DFT results

Li4CdGe2S7 (space group Cc) | DFT-r2SCAN | energy above hull (E_hull): 0.0 meV per atom | cohesion energy: 3.58 eV per atom | mass density: 2.89 g/cm³ [measured: density 2.926 g/cm³ (monoclinic, X-ray density)]
ScMg2Co (space group P4mm) | DFT-r2SCAN | reflectivity for light of wavelength 450 nm: 54 % | reflectivity for light of wavelength 550 nm: 52 % | reflectivity for light of wavelength 633 nm: 50 % | reflectivity for light of wavelength 650 nm: 51 %
InGa2Sn (space group P4/mmm) | DFT-r2SCAN | 5s orbital population per In atom (occupied states): 1.2 | EF-referenced center of mass of the occupied In 5s partial DOS: -4.59 eV | 5p orbital population per In atom (occupied states): 1.7 | EF-referenced center of mass of the occupied In 5p partial DOS: -4.35 eV | 4s orbital population per Ga atom (occupied states): 1.4 | EF-referenced center of mass of the occupied Ga 4s partial DOS: -4.98 eV
Na3BP2 (space group P21/c), missing phosphorus atom, crystallographic site 4e, x/a = 0.45, y/b = 0.06, z/c = 0.73 | r²SCAN with HSE06 band edges (remark: further charges may be stable) | no-phonon line energy for hole trapping by the defect in charge state 0: 1.75 eV | reorganisation energy λ for hole capture by a centre of charge 0: 0.44 eV | mean phonon energy ħω for hole capture at q = 0: 55 meV | lower-bound Huang-Rhys factor for capture of a hole by the defect with charge 0: 8.0 | classical barrier for nonradiative hole capture in charge state 0: 0.96 eV | peak photon energy emitted if hole capture by the 0 charge state is radiative: 1.31 eV
ScIr2SiB (space group I4mm) | DFT-r2SCAN | 3d orbital population per Sc atom (occupied states): 1.8 | EF-referenced center of mass of the occupied Sc 3d partial DOS: -2.71 eV | 5d orbital population per Ir atom (occupied states): 8.0 | EF-referenced center of mass of the occupied Ir 5d partial DOS: -3.89 eV | 3p orbital population per Si atom (occupied states): 2.8 | EF-referenced center of mass of the occupied Si 3p partial DOS: -4.90 eV
Ni6SiS2 (space group I4mm) | DFT-HSE06 | calculated band-gap energy: 0.00 eV
Gd2N (space group P-3m1) | DFT-r2SCAN | E_f: -1.13 eV per atom
Ca2Mg(BO3)2 (space group R-3m) | DFT-r2SCAN | atomic volume: 10.5 Å³ per atom
Ti2Cu3 (space group I4/mmm), (103) slab, Ti termination above Cu and Cu | DFT-r2SCAN | vacuum work function: 3.94 eV
SbI3Br2Cl6 (space group P-1) | r²SCAN+rVV10 | energy above hull (E_hull): 0.0 meV per atom | cohesion energy: 2.03 eV per atom | mass density: 3.70 g/cm³ | heat of formation with spin-orbit effects included: -0.527 eV per atom
InP(100) (F-43m) grown on AlInAs2(001) (P-4m2) [zincblende (100)], lattice match 4 | r²SCAN+rVV10 | shortest cross-interface distance d_min: 2.40 Å
scheelite-type barium tungsten oxide | vdW-DF3-opt2 | E_f: -2.84 eV per atom [measured: formation enthalpy -1703 kJ/mol (298 K)]
ZrTa2O7 (space group C2/c) | DFT-r2SCAN | calculated band-gap energy: 3.82 eV
MgH4O2Br2 (space group C2/m), in the MgH4O2I2 lattice | HSE06+BSE | EB of the lowest-lying direct exciton: 0.989 eV | optical gap (lowest bright exciton): 4.195 eV | 589 nm refractive index with excitonic contributions included: 1.734
C5H8NO4Tl (space group P21) | r²SCAN+rVV10 | conduction-band effective mass along b: 0.90 m0 | electron effective mass along [100]: 1.1 m0
ScInCr2O8 (space group P-3m1) | optB88-vdW | E_f: -2.43 eV per atom
Rb2Sr2(CO3)3 (space group I213) | DFT-r2SCAN | density-of-states mass of conduction electrons: 0.68 m0 | conduction band effective density of states Nc at 300 K: 1.4e+19 per cm³ | energy offset of the second conduction band from the first: 0.61 eV | valence-band hole effective mass: 14 m0 | valence band DOS mass: 15 m0 | effective valence band density of states (300 K): 1.5e+21 per cm³
ZnO (space group P63mc) | DFT-PBEsol | atomic volume: 11.8 Å³ per atom
Ag (space group Fm-3m), -0.75% biaxial strain in the (110) plane | DFT-r2SCAN | atomic volume: 17.2 Å³ per atom [measured: unstrained Ag (Fm-3m): volume 17.05 Å³/atom (293 K, diffraction)]
Ca5Ta4O15 (space group P-3m1) | DFT-r2SCAN | energy above hull (E_hull): 90 meV per atom | cohesion energy: 6.78 eV per atom | mass density: 6.33 g/cm³ | heat of formation with spin-orbit effects included: -3.240 eV per atom
Ba2LaTe3 (space group P-3m1) | r²SCAN+rVV10 | L* value: 46 | a*: -6 | b* coordinate in CIELAB colour space: -14 | C*: 15
RbNaS (space group P4/nmm), 300 K | r²SCAN+rVV10 | lattice contribution to the thermal conductivity: 2.0 W/m-K | phonon thermal conductivity of the isotopically pure crystal: 2.0 W/m-K | κ_lat (grain size 100 nm): 1.5 W/m-K | phonon thermal diffusivity Dph: 1.4 mm²/s | CV per unit volume: 1.45 MJ/(m³ K) | mode-heat-capacity-weighted average anharmonic linewidth as a percentage of frequency: 3.4
MoSBr (space group F-43m), holes | r²SCAN + spin-orbit coupling (remark: The undoped crystal's own electrons and holes change the coefficient by 10 μV/K or more up to 10¹⁸ per cm³ at 600 K and up to 10²⁰ at 900 K, and the second set's often at heavier doping and lower temperature too. Those values, of which some even have their sign reversed, hang on the gap, and on giving electrons and holes the same relaxation time. r2SCAN usually makes a gap too narrow. HSE06 gives these bands a gap of 1.72 eV; The holes are so heavy that they may hop rather than move in bands, which the calculation assumes) | thermopower at 900 K for a doping level of 1e+18 cm⁻³: -584 μV/K | thermopower at 900 K for a doping level of 1e+19 cm⁻³: 42 μV/K | thermopower at 900 K for a doping level of 1e+20 cm⁻³: 437 μV/K | thermopower at 900 K for a doping level of 1e+21 cm⁻³: 250 μV/K
C2/m CuAl(11-2) on F-43m BeSe(110) | r²SCAN+rVV10 with HSE06 band edges (remark: this method failed a lab check: a barrier's change between two metals on one substrate) | Schottky barrier height for electrons: 1.54 eV | Schottky barrier height for holes: 1.79 eV